Formula; Space group; Method; Result; measured
Ni2PdBr6 (nickel palladium bromide); P-3m1; r2SCAN+rVV10; "maximum atomic magnetic moment μ_max 1.54 Bohr magnetons; μ_0M 0.00 T; energy of the lowest non-ferromagnetic order relative to the ferromagnetic state -9 meV per magnetic atom"; -
Sc2Ge (scandium germanide); P6_3/mmc; r²SCAN; frequency of the lowest Γ-point optical mode (negative values denote imaginary frequencies) 121.0 cm-1; -
LaLuO3 (lanthanum lutetium oxide); P-6m2; PBEsol; electron band mass 0.50 m_0; -
Ba2MgMoN4 (barium magnesium molybdenum nitride); P3_121; PBEsol; magnetic moment per atom 0.00 μ_B/atom; -
CaLa2TiO6; P21/c; DD-r2SCANH with spin-orbit coupling; calculated energy gap 5.70 eV; -
Yb4Pd7Ge6; Im-3m; a learned potential, at 300 K with vibrations, on a structure that the potential relaxed and DFT didn't; volume at 300 K from a machine-learned potential including vibrational effects 17.56 A^3/atom; -
TlSnF3 (thallium tin fluoride); R3m; r2SCAN with spin-orbit coupling; "r2SCAN Rashba coefficient α_R at the valence band maximum 0.11 eV Å; r2SCAN VBM valley splitting 0.000 meV"; -
ZrTi2S6; P21/m; r2SCAN+rVV10; V/N 20.5 A^3/atom; -
Na-Li-Pt-Sn compound NaLiPtSn; F-43m; r²SCAN; "mass per unit volume 8.12 g/cm^3; energy of cohesion 3.37 eV/atom; N(E_F) 0.37 per eV per atom"; -
Li2SiO3 (lithium metasilicate); Cmc2_1; HSE06@PBE; "calculated maximum gap around the Fermi energy 7.161 eV; calculated HOMO-LUMO energy gap ΔE_HL 7.161 eV"; -
PbSnS2 (lead tin sulfide); P2_1; r2SCAN+rVV10, averaged at 300 K; direction-averaged hole mass 0.39 m_0; -
LuCrB4 (lutetium chromium boride); Pbam; r²SCAN; V/N 9.4 A^3/atom; -
Mg-Cd-Ag compound MgCd3Ag4; Im-3m; PET-OMAD-S (machine-learned potential); bulk modulus B_0 84 GPa; -
ThCl4; I41/amd; r²SCAN; V/N 27.7 A^3/atom; volume = 26.98 Å³/atom (diffraction)
B2CRh2Y; I4/mmm; r²SCAN; "mass per unit volume 7.42 g/cm^3; formation energy with respect to competing phases -4 meV/atom; energy of cohesion 6.51 eV/atom; N(E_F) 0.33 per eV per atom"; -
B9O; C2/m; r²SCAN; V/N 7.4 A^3/atom; -